DFT (PBEsol) predicts that TaVGa intermetallic (space group Imma, no. 74) ((100) biaxial strain, ε = +0.5%) has a lowest zone-center optical phonon frequency (negative if imaginary) of 107.0 1/cm.
DFT (r2SCAN) gives LiScCl₄ (lithium scandium chloride) (space group P2/m, no. 10) a calculated direct band gap of 3.533 eV.
DFT (r2SCAN) predicts that L21 DyCu₂In has a NN Cu–In separation of 2.85 Å and a NN Dy–Cu separation of 2.85 Å.
DFT (r2SCAN) gives Nb₂CoSi₂ (niobium cobalt silicide) (space group Immm, no. 71) a ħω_p of 3.51 eV, a root-mean-square Fermi velocity of 3.44 ×10⁵ m/s, an interconnect figure of merit ρλ of 14.5 ×10⁻¹⁶ Ω m², a lowest free-carrier plasma energy of 2.96 eV, an ω_p,max of 3.92 eV and a best-axis ρλ of 12.0 ×10⁻¹⁶ Ω m².
r2SCAN+U predicts that Ca2 Co1 Ni1 O12 Si4 (space group C2, no. 5) has a bulk modulus K of 122 GPa.
PBEsol+DMFT predicts that TiCo₃ intermetallic (space group R3̄m, no. 166) (in the unit cell of WCo₃) has a largest long-lived d-shell local moment in the paramagnetic state of 0.398 Bohr magnetons, a largest instantaneous d-shell moment m_inst of 1.621 Bohr magnetons and a mass enhancement factor of 1.575.
DFT (r2SCAN) gives Ca₂Pd₃O₈ (calcium palladium oxide) (space group R3̄m, no. 166) a mean vibrational wavenumber of the Ca sublattice of 238 1/cm, a mean vibrational wavenumber of the Pd sublattice of 265 1/cm and a mean vibrational wavenumber of the O sublattice of 465 1/cm.
DFT (r2SCAN) predicts that CdMnCr₄Se₈ (cadmium manganese chromium selenide) (space group F4̄3m, no. 216) has an effective valence band density of states (300 K) of 1.1e+20 cm⁻³, an energy separation to the next valence band of the same spin of 0.00 eV and an absolute energy difference between the majority- and minority-spin VBMs of 0.57 eV.
r2SCAN+rVV10 predicts that perovskite YRuO₃ has a magnetic moment per atom of 0.20 μB per atom.
DFT (r2SCAN) predicts that a (111) slab of YMgAu₂ intermetallic (space group Fm3̄m, no. 225) (terminated by half a layer of Mg over Au) has a Δz of surface Mg (positive away from the slab center) of -0.24 Å.
hybrid DFT (HSE06) gives Y on Hf's site in monoclinic HfO2 (space group P21/c) a trap level E_t − E_v (0/-) of 0.47 eV and a trap depth E_c − E_t (0/-) of 5.22 eV.
DFT (PBEsol) gives CaCuBiTe₃ (calcium copper bismuth telluride) (space group P2₁/m, no. 11) a lowest zone-center optical phonon frequency (negative if imaginary) of 29.08 1/cm.
r2SCAN+rVV10 predicts that gamma-NH₄I (remark: without LO-TO splitting) has an ω_max(Γ) of 3255 1/cm.
DFT (r2SCAN) gives BaSrGa₄O₈ (barium strontium gallium oxide) (space group P3̄1m, no. 162) an E_hull of 15 meV per atom, a cohesive energy E_c of 5.16 eV per atom and a volumetric mass density of 5.15 g/cc.
DFT (r2SCAN) predicts that Ca3In2Ga (space group P-3m1) has an electron occupation of the 4p subshell per gallium atom of 2.7 and an occupied Ga 4p band center relative to the Fermi level of -1.41 eV.
r2SCAN+U+rVV10 gives Ni2 O7 Se2 (space group Cm, no. 8) an E_hull of 147 meV per atom and a volumetric mass density of 3.78 g/cc.
r2SCAN+U gives NiMn3Am4O12 (space group P-1) a modulus of the Ni atomic spin moment with SO coupling of 1.64 Bohr magnetons, a modulus of the Am atomic spin moment with SO coupling of 5.24 Bohr magnetons and a net spin magnetic moment including spin–orbit interaction of 10.21 μB per formula unit.
Experimentally, Fe2MnSi (Fm-3m) has a = 5.685 Å (polycrystal, 295 K, X-ray diffraction). DFT (PBEsol) predicts that Fe₂MnSi (iron manganese silicide) (space group Fm3̄m, no. 225) has a lattice parameter a of 5.525 Å.
DFT (PBEsol) predicts that K4 P2 Pd1 S8 (space group P1̄, no. 2) has a lowest zone-center optical phonon frequency (negative if imaginary) of 42.72 1/cm.
r2SCAN+rVV10 shifted to the HSE06 gap gives Tl₃AgPu₂Se₆ (thallium silver plutonium selenide) (space group C2/m, no. 12) a calculated onset energy in excess of the band gap E_g of 0.12 eV, a threshold energy for direct absorption of 10 per micrometer of 0.83 eV, a direct absorption coefficient at 589 nm of 20 per μm and an ideal solar cell efficiency for a 0.5 μm thick absorber with direct absorption only of 16.2 %.
hybrid DFT (HSE06) predicts that the N_{O} defect in W₂₅O₇₅ glass (remark: this method failed its lab check; a learned potential made the glass) has a σ of ε(+1/0) − E_VBM over sites of 0.41 eV, a σ of ε(0/-1) − E_VBM over sites of 0.38 eV and a σ of ε(+1/-1) − E_VBM over sites of 0.32 eV.
r2SCAN+rVV10 gives β-gallium(II) telluride an rms vibrational amplitude of gallium along a single axis at T = 0 K of 0.047 Å and an rms vibrational amplitude of tellurium along a single axis at T = 0 K of 0.042 Å.
hybrid DFT (HSE06) predicts that a substitutionally disordered alloy of CdSi₀.₅Sn₀.₅P₂ (space group I4̄2d, no. 122) has a calculated electronic band gap of 1.89 eV.
DFT (r2SCAN) gives B2 Ba2 O6 Sr1 (space group C2/m, no. 12) a dimensionless Fröhlich coupling strength for electrons of 3.47, a polaron binding energy for electrons of 169 meV, an electron-polaron mass m_pol of 1.5 m_0, a Fröhlich α (holes) of 7.44 and a mean polar LO phonon energy of 46 meV.
SCAN+rVV10 gives the Pb_{Al} defect in Mg₆GaAl intermetallic (space group P4/mmm, no. 123) (substitution level 1/4) (remark: doubtful: it includes the strain energy of another functional's geometry) an energy of substitution of -0.70 eV.
DFT (r2SCAN) gives Sn3Ge3Se5Te (space group P4mm) (-1.6% biaxial strain in the (001) plane) a V/N of 25.4 Å3/atom.
GAM gives RbAg₂TlSe₂ (rubidium silver thallium selenide) (space group P3̄m1, no. 164) (remark: doubtful: the gap is so narrow that the bands may be inverted) a m_e* of 0.05 m_0.
DFT (r2SCAN) predicts that Sc₄Ni₂PdCu intermetallic (space group R3̄m, no. 166) has a stiffness coefficient c11 of 171 GPa, a stiffness coefficient c12 of 82.4 GPa, a stiffness coefficient c13 of 80.9 GPa, a stiffness coefficient c33 of 174 GPa, a stiffness coefficient c44 of 45.4 GPa and a stiffness coefficient c14 of -0.6 GPa.
DD-RSH-CAM predicts that the Sb_{Te} defect in barium ditelluride (space group I4/mcm, no. 140) has a trap level E_t − E_v (0/-) of 0.35 eV and a trap depth E_c − E_t (0/-) of 0.98 eV.
r2SCAN+rVV10 predicts that 70ZnO–30ZrO₂ glass (mol%) (remark: a learned potential made the glass) has a harmonic vibrational heat capacity per unit mass at 500 K of 0.557 J/(g K) and a harmonic vibrational heat capacity per unit mass at 600 K of 0.572 J/(g K).
r2SCAN+rVV10 with HSE06 band edges predicts that perovskite YScO₃ (100) grown on hexagonal LiO (112̄0) has a valence band discontinuity ΔE_v (positive if higher in YScO₃) of -0.19 eV and a conduction band discontinuity ΔE_c (positive if higher in YScO₃) of 1.75 eV.
hybrid DFT (HSE06) predicts that HfTa₂N (hafnium tantalum nitride) (space group P4/nmm, no. 129) has a density of states within about 0.2 eV of the Fermi energy of 0.447 states/eV per atom, a polycrystalline shear modulus in the Voigt-Reuss-Hill approximation of 92.48 GPa, a Young's modulus E in the Hill approximation of 244.5 GPa, an elastic constant C11 of 302.4 GPa, an elastic constant C12 of 187.6 GPa and an elastic constant C13 of 174.2 GPa.